With GGA-PBEsol, we obtain for NbPt2 (Immm, orthorhombic) (remark: without LO-TO splitting) a top optical phonon of 199 cm-1.

With WC, we obtain for Al2SbAs (P4/mmm) (remark: without LO-TO splitting) a top optical phonon of 268 cm-1.

Calculations on BeSSe5Zn5 (Pm, monoclinic) with r2SCAN meta-GGA (remark: without LO-TO splitting) yield a top optical phonon of 473 cm-1.

With r2SCAN meta-GGA, we obtain for KO9Rb3Re2 (P6_3/mmc, hexagonal) (remark: has imaginary modes; without LO-TO splitting) a top optical phonon of 929 cm-1.

Calculations on HfP4Ti2 (Immm, orthorhombic) with GGA-PBEsol (remark: without LO-TO splitting) yield a top optical phonon of 408 cm-1.

With r2SCAN meta-GGA, we obtain for Cs2F6InLi (P-3m1, trigonal) (shear strain of +2.25% between the [11-20] and [0001] directions) (remark: without LO-TO splitting) a top optical phonon of 520 cm-1.

With r2SCAN+rVV10, we obtain for Mg4SeTe3 (R3m, rhombohedral) (remark: without LO-TO splitting) a top optical phonon of 311 cm-1.

With MACE-MPA-0 (machine-learned potential), we obtain for paramontroseite O2V (Pnma, orthorhombic) (remark: doubtful: it relaxed to a cell whose proportions differ from the given one's by over 8%; without LO-TO splitting) a top optical phonon of 696 cm-1. In the lab, O2V (low-temperature phase, P21/c) shows a highest zone-centre phonon of 710 cm⁻¹ (infrared-active, E perpendicular to a_m, infrared spectroscopy).

Calculations on FO4RbS (P-1, triclinic) with r2SCAN meta-GGA (remark: without LO-TO splitting) yield a top optical phonon of 1295 cm-1.

Calculations on PbS4Tm2 (Pnma, orthorhombic) with r2SCAN meta-GGA (remark: without LO-TO splitting) yield a top optical phonon of 340 cm-1.

Calculations on Ca2Al2O5 (Ima2) with r2SCAN meta-GGA (remark: without LO-TO splitting) yield a top optical phonon of 825 cm-1.

With PBEsol, harmonic, on the crystal relaxed again in that, we obtain for GeLi2O3 (Cmc2_1, orthorhombic) (remark: without LO-TO splitting) a top optical phonon of 785 cm-1.

Calculations on CuNi4Sc (F-43m, cubic) (at a pressure of 4 GPa) with HISS (remark: without LO-TO splitting) yield a top optical phonon of 415 cm-1.

Calculations on Bi4STe5 (Cm, monoclinic) with r2SCAN+rVV10 (remark: without LO-TO splitting) yield a top optical phonon of 208 cm-1.

Calculations on BMg2N3Zn (P6_3/mmc, hexagonal) with r2SCAN meta-GGA (remark: without LO-TO splitting) yield a top optical phonon of 1868 cm-1.

Calculations on monoclinic ScOF (P21/c) with r2SCAN meta-GGA (remark: without LO-TO splitting) yield a top optical phonon of 677 cm-1.

With r2SCAN meta-GGA, we obtain for Si4TaZr5 (P4/m, tetragonal) (remark: without LO-TO splitting) a top optical phonon of 419 cm-1.

Calculations on C3MoNbTa4 (P3m1, trigonal) with MACE-MPA-0 (machine-learned potential) (remark: without LO-TO splitting) yield a top optical phonon of 586 cm-1.

Calculations on ferroelectric LiNbO3 (R3c) (+1% biaxial strain in the (11-20) plane) with HSE06 hybrid DFT (remark: without LO-TO splitting) yield a top optical phonon of 910 cm-1. In experiments on unstrained LiNbO3 (R-3), the highest zone-centre phonon is 738 cm⁻¹ (powder, Raman scattering).

Calculations on half-Heusler HfCoSb (F-43m) with r2SCAN meta-GGA (remark: without LO-TO splitting) yield a top optical phonon of 236 cm-1.

With GGA-PBEsol, we obtain for BaF6Sn (R-3m, rhombohedral) (remark: without LO-TO splitting) a top optical phonon of 565 cm-1.

Calculations on W (Pm-3n) with r2SCAN meta-GGA (remark: without LO-TO splitting) yield a top optical phonon of 251 cm-1.

Calculations on Al4NSb3 (I-42m, tetragonal) (ε = +4.5% along [110], all other strain components zero) with r2SCAN meta-GGA (remark: without LO-TO splitting) yield a top optical phonon of 529 cm-1.

With HISS+SOC, we obtain for InAsS4 (I-4) (remark: without LO-TO splitting) a top optical phonon of 445 cm-1.